Calculated properties

NaCu2O2 (space group Pnma); r²SCAN; average volume per atom: 11.8 Å3/atom
LiInI (space group P-1), wavelength: 570, thickness: 10; r²SCAN+rVV10, from the optical spectrum; free-carrier plasma frequency ωp: 4.80 eV
NiAs-type SnCu (space group P6_3/mmc), (0001) plane strained biaxially by -1.2%; PBE; average volume per atom: 19.5 Å3/atom [experimental value: unstrained SnCu (P63/mmc): volume = 19.33 Å³/atom (diffraction)]
KIn2S3 (space group P-3m1); r²SCAN+rVV10; smallest principal plasma frequency ħω_p: 0.89 eV; flat-surface solar absorptance: 64 %; LSPR quality factor −ε′/ε″ (λ = 633 nm): 0.00; reflectance R at λ = 633 nm: 14 %; visible light transmission (VLT) at 10 nm film thickness: 73 %; difference in %R between polarizations (λ = 633 nm): 27 points
MgCrMoO4 (space group P4_122); r²SCAN+U (remark: the magnetic order is undecided); largest local moment: 2.46 μB; magnetization: 0.22 T; ferromagnetic stabilization energy relative to the lowest competing magnetic order: -118 meV per magnetic atom
LiVF3 (space group Cmc2_1); r²SCAN+U; average volume per atom: 11.4 Å3/atom
w-BN (space group P63mc), -2.4% biaxial strain in the (10-10) plane; PET-OMat-S (machine-learned potential); strain energy Es: 22.57 meV/atom; mean biaxial stress (tension positive): -26.56 GPa
Ba2Co2O5 (space group Pba2); r²SCAN+U; magnetization: 0.00 T; ferromagnetic stabilization energy relative to the lowest competing magnetic order: -150 meV per magnetic atom